Computed values

Compound	Symmetry	Case	Functional	Remark	Result	measured
glassy 68.4SiO$_{2}$–18.4Al$_{2}$O$_{3}$–13.2B$_{2}$O$_{3}$ (mol%)	-	-	r2SCAN+rVV10	a learned potential made the glass	S$_{vib}$ at room temperature 1.66 k_B per atom; energy of zero-point motion 106 meV per atom	-
ZrAu6In	Pmm2	-	r²SCAN	-	E$_{hull}$ 54 meV per atom; cohesive energy of the solid 3.89 eV per atom; Fermi-level density of states 0.40 per eV per atom; γ$_{band}$ 7.60 mJ/(mol K²); crystallographic density D$_{x}$ 15.72 g/cm3; SOC-corrected formation energy -0.321 eV per atom	-
ZnPt$_{2}$Ca$_{3}$	Pnma	-	r²SCAN	-	E$_{hull}$ 32 meV per atom; cohesive energy of the solid 3.99 eV per atom; Fermi-level density of states 0.38 per eV per atom; γ$_{band}$ 5.34 mJ/(mol K²); crystallographic density D$_{x}$ 6.68 g/cm3; SOC-corrected formation energy -0.776 eV per atom	-
Ga$_{3}$ZnAg$_{4}$La$_{2}$	P-4m2	-	r²SCAN	-	E$_{hull}$ 69 meV per atom; cohesive energy of the solid 3.32 eV per atom; Fermi-level density of states 0.64 per eV per atom; γ$_{band}$ 15.1 mJ/(mol K²); crystallographic density D$_{x}$ 7.74 g/cm3	-
InPd$_{4}$Ba$_{2}$As$_{3}$	P-4m2	-	r²SCAN	-	E$_{hull}$ 74 meV per atom; cohesive energy of the solid 3.94 eV per atom; Fermi-level density of states 0.60 per eV per atom; γ$_{band}$ 14.2 mJ/(mol K²); crystallographic density D$_{x}$ 7.92 g/cm3	-
V5Cr4Ni	P4/mmm	-	r²SCAN	-	E$_{hull}$ 55 meV per atom; cohesive energy of the solid 4.21 eV per atom; Fermi-level density of states 0.82 per eV per atom; γ$_{band}$ 19.3 mJ/(mol K²); crystallographic density D$_{x}$ 6.87 g/cm3	-
ReB2-type RuB$_{2}$	-	-	PBEsol+DMFT	-	Sommerfeld constant 2.457 mJ/(mol K²)	RuB2 (Pmmn): Sommerfeld coefficient = 1.65 mJ/(mol K²) (from 0.085 to 3 K, from the heat capacity, on a polycrystal)
YTi2Ge4	Immm	on the lattice of YSc2Ge4	PBEsol+DMFT	-	Sommerfeld constant 13.048 mJ/(mol K²)	-
Al$_{3}$Nb$_{2}$Ti$_{3}$	Immm	-	r²SCAN	-	E$_{hull}$ 64 meV per atom; cohesive energy of the solid 5.04 eV per atom; Fermi-level density of states 0.64 per eV per atom; γ$_{band}$ 12.00 mJ/(mol K²); crystallographic density D$_{x}$ 5.09 g/cm3	-
Rh$_{5}$LaP$_{3}$	Cmcm	-	r²SCAN	-	E$_{hull}$ 76 meV per atom; cohesive energy of the solid 5.57 eV per atom; Fermi-level density of states 0.45 per eV per atom; γ$_{band}$ 9.54 mJ/(mol K²); crystallographic density D$_{x}$ 8.69 g/cm3	-
BaCa2Zn2Ga2	R-3m	-	r²SCAN	-	E$_{hull}$ 21 meV per atom; cohesive energy of the solid 2.53 eV per atom; Fermi-level density of states 0.43 per eV per atom; γ$_{band}$ 7.07 mJ/(mol K²); crystallographic density D$_{x}$ 4.31 g/cm3	-
Ca$_{2}$PBr	R-3m	-	PET-OMAD-S (machine-learned potential)	-	entropy at 298.15 K 139.88 J/(mol K)	-
Ba$_{4}$TeS$_{3}$	Cmmm	-	r2SCAN+rVV10	-	heat capacity at constant volume (50 K) 92.8 J/(mol K); heat capacity at constant volume (100 K) 156.0 J/(mol K); heat capacity at constant volume (200 K) 186.4 J/(mol K); heat capacity at constant volume (298 K) 193.6 J/(mol K); heat capacity at constant volume (600 K) 198.4 J/(mol K); heat capacity at constant volume (1000 K) 199.2 J/(mol K)	-
ZnRh$_{5}$Ca$_{2}$P$_{2}$	P4/mbm	-	r²SCAN	-	E$_{hull}$ 3 meV per atom; cohesive energy of the solid 4.79 eV per atom; Fermi-level density of states 0.26 per eV per atom; γ$_{band}$ 6.1 mJ/(mol K²); crystallographic density D$_{x}$ 7.70 g/cm3	-
As1 La4 N1 Se2	P2/m	-	r2SCAN+rVV10	-	E$_{hull}$ 89 meV per atom; cohesive energy of the solid 5.71 eV per atom; Fermi-level density of states 0.37 per eV per atom; γ$_{band}$ 7.04 mJ/(mol K²); crystallographic density D$_{x}$ 6.42 g/cm3	-
NiRu4P3	P63mc	-	r²SCAN	-	E$_{hull}$ 12 meV per atom; cohesive energy of the solid 5.56 eV per atom; Fermi-level density of states 0.42 per eV per atom; γ$_{band}$ 7.84 mJ/(mol K²); crystallographic density D$_{x}$ 8.66 g/cm3	-
BePt$_{4}$Ce$_{2}$Si$_{3}$	P-4m2	-	r²SCAN	-	E$_{hull}$ 4 meV per atom; cohesive energy of the solid 5.96 eV per atom; Fermi-level density of states 0.73 per eV per atom; γ$_{band}$ 17.1 mJ/(mol K²); crystallographic density D$_{x}$ 11 g/cm3; SOC-corrected formation energy -1.103 eV per atom	-
FeTa$_{5}$	P4/mmm	-	r²SCAN	-	E$_{hull}$ 38 meV per atom; cohesive energy of the solid 7.41 eV per atom; Fermi-level density of states 0.85 per eV per atom; γ$_{band}$ 12.06 mJ/(mol K²); crystallographic density D$_{x}$ 15.75 g/cm3; SOC-corrected formation energy -0.007 eV per atom	-
TiAsS$_{4}$	P2/m	-	r2SCAN+rVV10	-	E$_{hull}$ 99 meV per atom; cohesive energy of the solid 4.12 eV per atom; Fermi-level density of states 0.35 per eV per atom; γ$_{band}$ 4.92 mJ/(mol K²); crystallographic density D$_{x}$ 3.46 g/cm3	-
Zn$_{2}$SiO$_{4}$-III	-	-	r²SCAN	-	heat capacity at constant volume (50 K) 21.0 J/(mol K); heat capacity at constant volume (100 K) 52.5 J/(mol K); heat capacity at constant volume (200 K) 95.9 J/(mol K); heat capacity at constant volume (298 K) 122.5 J/(mol K); heat capacity at constant volume (600 K) 156.1 J/(mol K); heat capacity at constant volume (1000 K) 167.3 J/(mol K)	Zn2SiO4 (R-3): heat capacity = 123.3 J/(mol K) (298.15 K, evaluated compilation)
GaLaSrO$_{4}$	I4mm	-	r²SCAN	-	phonon entropy at 50 K 11.9 J/(mol K); phonon entropy at 100 K 45.5 J/(mol K); phonon entropy at 200 K 112.7 J/(mol K); phonon entropy at 298 K 166.6 J/(mol K); phonon entropy at 600 K 276.5 J/(mol K); phonon entropy at 1000 K 362.6 J/(mol K)	-
Pu$_{2}$KBr$_{8}$	P-1	-	r2SCAN+U	-	E$_{hull}$ 32 meV per atom; Fermi-level density of states 0.51 per eV per atom; γ$_{band}$ 13.3 mJ/(mol K²); crystallographic density D$_{x}$ 4.78 g/cm3	-
MgInSn3	Ama2	-	r²SCAN	-	E$_{hull}$ 117 meV per atom; cohesive energy of the solid 2.74 eV per atom; Fermi-level density of states 0.36 per eV per atom; γ$_{band}$ 4.20 mJ/(mol K²); crystallographic density D$_{x}$ 5.69 g/cm3; SOC-corrected formation energy 0.038 eV per atom	-
MnP-type ZrTe	Pnma	-	r²SCAN	-	phonon entropy at 50 K 7.8 J/(mol K); phonon entropy at 100 K 26.4 J/(mol K); phonon entropy at 200 K 55.0 J/(mol K); phonon entropy at 298 K 73.8 J/(mol K); phonon entropy at 600 K 107.8 J/(mol K); phonon entropy at 1000 K 133.2 J/(mol K)	-
Cu$_{2}$RuCa$_{3}$	Cmcm	-	PET-MAD, harmonic, at constant volume, on a structure that the potential relaxed and DFT didn't	-	harmonic heat capacity at 298 K by a learned potential 143.4 J/(mol K)	-
CuNiCaSi$_{2}$	I-4m2	-	PBEsol+DMFT	-	Sommerfeld constant 6.595 mJ/(mol K²)	-
W$_{3}$TiCN$_{3}$	Pmm2	-	PBEsol+DMFT	-	Sommerfeld constant 5.824 mJ/(mol K²)	-
Ag3SnTe4	Pmn21	-	r2SCAN+rVV10	-	E$_{hull}$ 51 meV per atom; cohesive energy of the solid 2.96 eV per atom; Fermi-level density of states 0.47 per eV per atom; γ$_{band}$ 8.80 mJ/(mol K²); crystallographic density D$_{x}$ 6.17 g/cm3; SOC-corrected formation energy -0.083 eV per atom	-
Zn$_{4}$Cu$_{8}$Ca	I4/mmm	-	r²SCAN	-	E$_{hull}$ 45 meV per atom; cohesive energy of the solid 3.10 eV per atom; Fermi-level density of states 0.34 per eV per atom; γ$_{band}$ 10.4 mJ/(mol K²); crystallographic density D$_{x}$ 7.58 g/cm3	-
NbB$_{3}$	C2/c	-	r²SCAN	-	E$_{hull}$ 94 meV per atom; cohesive energy of the solid 6.77 eV per atom; Fermi-level density of states 0.21 per eV per atom; γ$_{band}$ 2.04 mJ/(mol K²); crystallographic density D$_{x}$ 6.02 g/cm3	-
MnVLaP$_{2}$	I-4m2	at the lattice parameters of SrVMnP$_{2}$	PBEsol+DMFT	-	Sommerfeld constant 29.570 mJ/(mol K²)	-
bulk Pt$_{2}$Sn$_{3}$	-	-	r²SCAN	-	volume change on formation from the elements -4.70 %; energy of formation ΔE$_{f}$ -283.5 kJ/mol; formation energy relative to competing phases -3.10 kJ/mol; Young's modulus (Y) 96.5 GPa; bulk modulus (K) 119 GPa; modulus of elasticity in shear 35 GPa	-